Computed values

| Compound | Symmetry | Case | Method | Remark | ΔHf [eV atom⁻¹] | observed |
|---|---|---|---|---|---|---|
| PbP7 | P21/c | - | r2SCAN | - | -0.1 | - |
| Fr2PoS2 | Cmc21 | - | r²SCAN+rVV10 | - | -1.0 | - |
| Au2La3Sr | Pmc21 | - | r2SCAN | - | -0.6 | - |
| Sn2Ga6Mg | C2/m | - | r2SCAN | - | 0.1 | - |
| Rh5ScCa2B2 | P4/mbm | - | r2SCAN | - | -0.7 | - |
| Nb2AgCuCs4S8 | F222 | - | PBEsol | - | -1.1 | - |
| rutile CoF2 | - | - | rVV10 | - | -1.9 | formation enthalpy = -692 kJ/mol (single crystal, 298 K) |
| Cu2Co3O8 | P-1 | - | r²SCAN+U | - | -0.9 | - |
| ordered Sn0.2Ge0.8Se | Immm | - | PET-MAD-S 1.6 (machine-learned potential) | - | -0.2 | - |
| TaNF2 | Imma | - | r²SCAN+rVV10 | - | -2.5 | - |
| ordered TiTa0.5Nb0.5 | P21/m | 2 + 2 superlattice | r²SCAN+SOC | doubtful: it includes the strain energy of another functional's geometry | 0.1 | - |
| Al4Au4V3Nb | C2/m | - | MACE-MPA-0 (machine-learned potential) | not the ground state | -0.3 | - |
| CdKCsO2 | C2/m | - | LDA | doubtful: it includes the strain energy of another functional's geometry | -1.3 | - |
| Be17Ti2 | R-3m | - | r2SCAN | - | -0.2 | - |
| Zn6ZrHf2 | P6/mmm | - | r2SCAN | - | -0.3 | - |
| Ru2Ba12O15 | C2/m | - | r2SCAN | - | -2.5 | - |
| Sn2ZnBeSb3P | P1 | - | HSE06 | doubtful: it includes the strain energy of another functional's geometry | -0.1 | - |
| Y2Rh3IrGa4 | P-4m2 | - | r2SCAN | - | -0.9 | - |
| K3Ge(OH)S3·H2O | P-1 | - | r²SCAN+rVV10 | - | -1.3 | - |
| TmCu4Ag | F-43m | - | r2SCAN | - | -0.3 | - |
| InGa4S5 | Pnnm | - | r²SCAN+rVV10 | - | -0.7 | - |
| Al4Pd2ScSr | Amm2 | - | r2SCAN | - | -0.6 | - |
| Sn2CdBeSbAs3 | Cm | - | HSE06 | - | -0.2 | - |
| La3Hf | I4/mmm | - | r2SCAN | - | 0.2 | - |
| SnCoMg | P4/nmm | - | r2SCAN | - | 0.0 | - |
| Al4Rh3Ni | P4/mmm | - | r2SCAN | - | -1.0 | - |
| SnWS4 | P-6m2 | - | r²SCAN+rVV10 | - | -0.5 | - |
| Al2MgO4 spinel | - | - | PBEsol | - | -3.0 | formation enthalpy = -2300.3 kJ/mol (spinel, 298 K) |
| In4NiSr | Cmcm | - | PET-OMat-S (machine-learned potential) | - | -0.3 | - |
| KGeF2I | P21/m | - | SevenNet-0+D3(BJ) (machine-learned potential) | doubtful: it relaxed to a cell whose proportions differ from the given one's by over 8% | -2.0 | - |
| Ag2N2C2SO | Pm | - | LDA | - | 0.0 | - |
| rocksalt NiO | - | - | PET-OMATPES (a learned potential that was trained on r²SCAN), at its own relaxed structure and not DFT's | - | -1.1 | formation enthalpy = -239.7 kJ/mol (298 K, Kubaschewski thermochemical tables) |